Simulation summary

Crystal & Space group & System & Method & Remark & Result & experimental value \\
\hline
InxGa1−xAs (x = 0.125)–AlAs heterointerface, coherently strained to (001)-oriented GaAs & - & - & HSE06 + spin-orbit coupling & - & barrier height for electrons going from In0.125Ga0.875As to AlAs 0.248 eV; barrier height for holes going from In0.125Ga0.875As to AlAs 0.634 eV; theoretical band gap Eg of In0.125Ga0.875As 1.09 eV; theoretical band gap Eg of AlAs 1.97 eV & - \\
monoclinic LiVF4 & P21/c & - & r²SCAN+U & - & distance to the convex hull 0.0 meV/atom; ρ 3.41 g/cm³ & - \\
tetragonal cobalt mercury tetraselenocyanate & I-4 & - & DFT (r2SCAN) & - & Co magnetic moment 2.39 Bohr magnetons & - \\
cubic dysprosium(III) oxide & - & - & HSEsol & - & mean atomic volume 14.5 Å³ per atom & volume = 15.01 Å³/atom (diffraction) \\
orthorhombic LaPd5Si2 & Immm & (100) face, top layer LaPd5Si2, then LaPd5Si2 & DFT (r2SCAN) & - & WF 4.15 eV & - \\
Mg2Zn2Te3I2 & I-4m2 & - & r²SCAN+rVV10 & - & rigidity modulus 12 GPa; E 30 GPa & - \\
trigonal SiO2 (01-11)/hexagonal CdS (11-20) & - & - & r²SCAN+rVV10 with HSE06 band edges & - & barrier height for holes going from SiO2 to CdS -2.11 eV; barrier height for electrons going from CdS to SiO2 3.56 eV & - \\
tetragonal Hf3Pt4Bi2Sb2 & I-42m & conduction-band electrons & HSE06 + spin-orbit coupling & - & (S²σ/τ)_max at T = 300 K subject to abs(S) ≥ 100 μV/K 3.0 ×10¹⁰ W/(m K² s); (S²σ/τ)_max at T = 600 K subject to abs(S) ≥ 100 μV/K 7.6 ×10¹⁰ W/(m K² s); (S²σ/τ)_max at T = 900 K subject to abs(S) ≥ 100 μV/K 18 ×10¹⁰ W/(m K² s) & - \\
Na2Sr2US6 & C2/m & - & r²SCAN+rVV10 & - & average Bader charge of Na 0.87 e; average Bader charge of Sr 1.52 e; average Bader charge of U 2.21 e; average Bader charge of S -1.16 e & - \\
orthorhombic ordered Mg0.5Zn0.5Se & Pmc21 & missing zinc atom (v_Zn) & r²SCAN+rVV10 with HSE06 band edges & - & emission linewidth at 300 K for electron capture by the -1 charge state 0.36 eV & - \\
rhombohedral ordered Ga0.5Al0.5F3 & R-3 & - & DFT (r2SCAN) & - & first moment of the normalized gallium partial phonon density of states 265 cm⁻¹; first moment of the normalized aluminum partial phonon density of states 459 cm⁻¹; first moment of the normalized fluorine partial phonon density of states 348 cm⁻¹ & - \\
Ti2MoAs5 & C2/m & no spin & r²SCAN+rVV10 & - & ρ 6.43 g/cm³; E_coh 4.41 eV per atom; total density of states (TDOS) at EF 0.591 per eV per atom & - \\
orthorhombic antimony(III) selenide & - & substitutional boron on the antimony site (B_Sb), Wyckoff position 4c at (0.03, 0.25, 0.17), growth conditions giving the defect its lowest formation energy & r²SCAN+rVV10 with HSE06 band edges & further charges may be stable & defect formation enthalpy with the Fermi energy at midgap 0.90 eV & - \\
triclinic Li2PbNpCl8 & P-1 & - & r²SCAN+U & - & mean atomic volume 28.6 Å³ per atom & - \\
triclinic AgCrO4 & P-1 & - & r²SCAN+U & - & bulk elastic modulus 33 GPa & - \\
monoclinic CuAlTeS & Cc & copper on the aluminum site (Cu_Al), growth conditions giving the lowest defect formation energy & r²SCAN with HSE06 band edges & further charges may be stable & E_form at the VBM (q = -2) 2.86 eV; E_form at the VBM (q = -3) 5.89 eV & - \\
orthorhombic VIr2Pt & Ama2 & - & DFT (r2SCAN) & - & bulk elastic modulus 324 GPa & - \\
cubic barium silicide & P4332 & substitutional niobium on the silicon site (Nb_Si), on 1 of 16 sublattice sites & DFT (PBEsol) & - & energy of substitution 2.35 eV & - \\
tetragonal NiAg2 & I4/mmm & - & BEEF-vdW & - & GH 31.52 GPa; VRH-averaged elastic modulus E 85.41 GPa; elastic stiffness constant C11 140.6 GPa; elastic stiffness constant C12 64.16 GPa; elastic stiffness constant C13 90.61 GPa; elastic stiffness constant C33 111.2 GPa & - \\
trigonal KCaCeBr6 & P-31c & - & hybrid DFT (HSE06) & - & largest sphere-integrated Ce moment magnitude 0.99 Bohr magnetons & - \\
hexagonal thallium metal & P63/mmc & - & DFT (PBEsol) & - & mean atomic volume 28.6 Å³ per atom & volume = 28.57 Å³/atom (297 K, diffraction) \\
ScHfZn & I4mm & - & DFT (r2SCAN) & - & DOS(EF) 0.84 per eV per atom & - \\
trigonal AsTeAt & P3m1 & - & r²SCAN shifted to the HSE06 gap + spin-orbit coupling & - & refractive index perpendicular to the c axis at 589 nm 4.63; nc(589 nm) 4.96 & - \\
orthorhombic CaLaIr2Ga & Imm2 & (101) face, top layer half a plane of Ga, then Ca & DFT (r2SCAN) & - & WF 2.92 eV & - \\